Computed values

r²SCAN0 gives Na3LiTe2 (P-4m2) a theoretical smallest direct gap of 4.039 eV.
PBE0 predicts that rubidium hydrogen selenide (P21/m) has a theoretical smallest direct gap of 4.303 eV, a shear modulus (Hill average) of 4.58 GPa, a Young's modulus (Hill average) of 12.03 GPa, a Poisson's ratio (Hill average) of 0.314, a longitudinal speed of sound in a polycrystal of 2.356 km/s and a transverse speed of sound in a polycrystal of 1.227 km/s.
HSE predicts that La2S2Te (Immm) has a theoretical smallest direct gap of 3.020 eV.
evGW0@r²SCAN predicts that Sn2Ge3SeTe4 (Imm2) (remark: doubtful: the gap is so narrow that the bands may be crossed or inverted) has a theoretical smallest direct gap of 0.363 eV.
Experimentally, unstrained HfO2 (monoclinic, P21/c) has a smallest direct gap of 5.61 eV (powder, 300 K, diffuse reflectance). HSE predicts that hafnium oxide (P42/nmc) (-0.8% uniaxial strain parallel to [110]) has a theoretical smallest direct gap of 6.415 eV, an energy relative to the unstrained cell of 1.156 meV/atom and a uniaxial stress, positive in tension of -3.951 GPa.
HSE predicts that ZnHfO3 (R-3) has a theoretical smallest direct gap of 6.007 eV.
Measurements on Sc2O3 (Ia-3) find an optical gap of 5.65 eV (polycrystal, Tauc analysis of the UV absorption edge). HSE12s predicts that B-type Sc2O3 (C2/m) has a theoretical smallest direct gap of 5.965 eV.
GGA-PBEsol gives Pb3Ti2O5F4 (I4/mmm) (at p = 8 GPa) a theoretical smallest direct gap of 1.996 eV.
LDA predicts that InAl5P4As2 (P3m1) has a theoretical smallest direct gap of 1.334 eV.
HSE gives CsLaIn2I6 (R3) ((0001)-plane biaxial strain: +1.6%, cell clamped out of plane) a theoretical smallest direct gap of 3.289 eV.
evGW@r²SCAN gives SnTeS4 (P2/m) a theoretical smallest direct gap of 1.897 eV.
DD-r²SCANH gives AgNCO (Cm) a theoretical smallest direct gap of 4.972 eV.
r²SCAN+D4+SOC predicts that C18H4I4N4S4 (P-1) has a theoretical smallest direct gap of 1.607 eV.
r²SCAN0 predicts that MgGa2SiN4 (I-42m) (-3% (001) biaxial strain) has a theoretical smallest direct gap of 5.600 eV.
mTASK predicts that platinum pernitride (Pa-3) has a theoretical smallest direct gap of 2.149 eV.
HSE predicts that In2SnS4 (Cmcm) has a theoretical smallest direct gap of 1.406 eV.
r²SCAN predicts that BaYCuS2Te (Cmcm) has a theoretical smallest direct gap of 0.875 eV.
r²SCAN gives Cs2ZrI6 (Fm-3m) a theoretical smallest direct gap of 2.120 eV.
HSE predicts that Ru4Al3In9 (P1) (+2.4% (001) biaxial strain) has a theoretical smallest direct gap of 0.950 eV.
WC gives M-type LuTaO4 (C2/c) a theoretical smallest direct gap of 4.091 eV.
GW (G0W0@r²SCAN) gives C11H17NO3 (P1) a theoretical smallest direct gap of 7.758 eV.
HSE06@PBE predicts that Hf2N2O (C2/m) ((001)-plane biaxial strain: +2%, cell clamped out of plane) has a theoretical smallest direct gap of 3.569 eV.
SCAN+rVV10 gives MgCu2SiSSe3 (Cm) ((001)-plane biaxial strain: +1.6%, cell clamped out of plane) a theoretical smallest direct gap of 1.212 eV.
GW (G0W0@HSE06) gives MgZn3Se4 (P-43m) a theoretical smallest direct gap of 3.178 eV.
RS-DDH gives Li5HBr3F (Cm) a theoretical smallest direct gap of 6.904 eV.
HSE06+D3(BJ) gives S2As2O9 (P21/c) (at p = 2 GPa) a theoretical smallest direct gap of 6.144 eV.
HSE12s predicts that Rb2SiAsP (Ima2) (lattice parameters set to K2SiAsP values) has a theoretical smallest direct gap of 2.408 eV.
r²SCAN+rVV10 predicts that Ga2AlAs3 (Pmm2) has a theoretical smallest direct gap of 1.351 eV.
In experiments on SrCu2O2 (I41/amd), the band gap is 3.2 eV (p-type). HSE gives SrCu2O2 (I41/amd) (+1.6% uniaxial strain parallel to [110]) a theoretical smallest direct gap of 3.130 eV.
HSE gives Ge3Si7 (R3m) a theoretical smallest direct gap of 1.795 eV.
LDA gives Ge4SnSTe4 (R-3m) (remark: doubtful: the gap is so narrow that the bands may be crossed or inverted) a theoretical smallest direct gap of 0.085 eV.
sX-LDA predicts that the (11-20) surface of SrPb2Te3 (P-3m1) (11.5 Å film) has a theoretical smallest direct gap of 1.072 eV.